First-principles data

Formula	Symmetry	Case	experiment	Theory	Remark	Result
TiTaAg2	P-6m2	on the lattice of TiTaCu2	-	DFT-PBE	-	density of states N(E) averaged over approximately E_F ± 0.2 eV 0.977 states/eV per atom
MnCoNiLi3O6	C2	-	-	a test of r2SCAN+U's magnetic order (no splitting calculated)	-	HSE06-calculated average altermagnetic (AM) splitting of opposite-spin bands 0.000 eV
Bi2Li	P4/mmm	-	-	r2SCAN, from the optical spectrum	-	plasma frequency of the conduction electrons 9.65 eV
B32 lithium aluminide	-	+3% uniaxial strain along [111], other dimensions held	-	PW91	doubtful	Drude ħω_p (ab-plane component) 2.762 eV
Ag2AlSiO4	P1	-	-	DFT-r2SCAN	-	formation energy -2.11 eV/atom
antimony trioxide	Pnma	-	Sb4O6 (solid I): formation enthalpy -1417.1 kJ/mol (298 K)	DFT-HSE06	-	formation energy -1.27 eV/atom
TcCoCa2O5	Pnma	-	-	DFT-r2SCAN	-	V/N 12.6 Å3/atom
VRbBr3	P63/mmc	transition: Néel	-	r2SCAN+rVV10 fit to orders	-	Curie–Weiss temperature Θ_CW from exchange parameters fitted to magnetic orderings -599 K
SnNiNa2O4	P2/m	-	-	DFT-r2SCAN	-	V/N 11.2 Å3/atom
Sn3CaBa2O9	P4/mmm	-	-	DFT (LDA)	-	computed minimum vertical band gap 0.905 eV
HfTaNb2N4	P4mm	-	-	PET-OMat-S (machine-learned potential)	-	K_0 287 GPa
IrLaP	I41md	(110) surface, 4.4 Å film	bulk IrLaP (I41md): band gap 0 eV (a metal, no gap)	DFT-r2SCAN	-	computed band gap E_g 0.00 eV
Be4Ni2Zr	P42/mnm	-	-	DFT-r2SCAN	-	total magnetic moment per atom 0.00 Bohr magnetons per atom
NpLi5O6	P3112	-	-	DFT-r2SCAN	-	formation energy -2.46 eV/atom
Rb3KBr4	Pm-3m	-	-	DFT-PBEsol	-	shear modulus (VRH average) 7.16 GPa; E_VRH 18.41 GPa; highest Γ-point phonon frequency of the simulation cell 97.17 cm-1; ΔE_mix vs. Fm-3m KBr and Fm-3m RbBr 4.903 meV/atom; Poisson's ratio from the Hill-averaged bulk and shear moduli 0.285; longitudinal sound velocity v_l (polycrystalline) 2.700 km s⁻¹
zinc-blende ZnS	-	at 7.5 GPa	ZnS (zinc blende, F-43m) at ambient pressure: band gap 3.68 eV (direct, bulk)	DFT-PBEsol	-	computed band gap E_g 2.44 eV
Rb2MgGeCl6	Amm2	-	-	r2SCAN+rVV10	-	formation energy -1.90 eV/atom
VMoN2	P-6m2	-	-	SevenNet-l3i5 (machine-learned potential)	-	V/N 9.3 Å3/atom
CoMnF6	P21/c	-	-	r2SCAN+U	-	V/N 12.2 Å3/atom
cubic potassium tantalate	-	+1% biaxial strain in the (001) plane	unstrained KTaO3 (Pm-3m): smallest direct gap 4.15 eV (295 K, spectroscopic ellipsometry)	GW (G₀W₀@PBE)	-	computed minimum vertical band gap 4.023 eV
B1 sodium hydride	-	-	-	DFT-PBE	-	shear modulus (VRH average) 19.32 GPa; E_VRH 45.41 GPa; elastic stiffness coefficient c11 43.97 GPa; elastic stiffness coefficient c12 12.97 GPa; elastic stiffness coefficient c44 22.39 GPa; highest Γ-point phonon frequency of the simulation cell 839.6 cm-1
CrB-type PtZr	-	-	-	DFT-r2SCAN	-	density ρ 12.42 g/cm3; ΔE vs. competing phases -136 meV/atom; cohesive energy (E_coh) 6.89 eV/atom; total DOS at the Fermi energy 0.38 per eV per atom
3R-tungsten disulfide	R3m	ultrathin sheet, 2 layers	-	PET-MAD-S 1.6+D3(BJ) (machine-learned potential)	-	cleaving energy 0.53 J m⁻²
Ti8CO4	P-4m2	-	-	r2SCAN+rVV10	-	ħω_p (largest principal component) 2.28 eV; plasma frequency anisotropy (ω_p,max − ω_p,min) 0.06 eV
InBaGe	P3m1	-	-	DFT-r2SCAN	-	total magnetic moment per atom 0.00 Bohr magnetons per atom
Pt2Si	I4/mmm	-0.5% biaxial strain in the (001) plane	-	DFT-PBE	-	computed band gap E_g 0.00 eV
tantalum pentoxide	C2/m	-	Ta2O5 (phase not stated): density 8.2 g/cm³ (given as specific gravity); Ta2O5 (rhombic): cohesive energy 7.1745 eV per atom (0 K)	DFT-r2SCAN	-	density ρ 7.59 g/cm3; ΔE vs. competing phases 14 meV/atom; cohesive energy (E_coh) 7.38 eV/atom
Sr2FeO5C	Amm2	-	-	r2SCAN+U	-	largest site-resolved magnetic moment 3.31 Bohr magnetons; magnetization 0.00 T; FM stabilisation energy against the most favourable competing order -110 meV per magnetic atom
sodium arsenide	P63cm	-	formation enthalpy -200 kJ/mol (powder, experimental enthalpy quoted from thermochemical tables)	HSEsol	-	formation energy -0.48 eV/atom
MgAgSb	I-4c2	-	-	DFT-r2SCAN	-	density ρ 6.27 g/cm3; ΔE vs. competing phases 23 meV/atom; cohesive energy (E_coh) 2.64 eV/atom
cubic boron arsenide	F-43m	+1.2% uniaxial strain along [111]	-	PET-MAD-S 1.6 (machine-learned potential)	-	strain energy E_s 1.833 meV/atom; uniaxial normal stress (compression negative) 3.597 GPa
MgO	Fm-3m	-	band gap 7.8 eV	HSE06@PBE	-	computed minimum vertical band gap 6.631 eV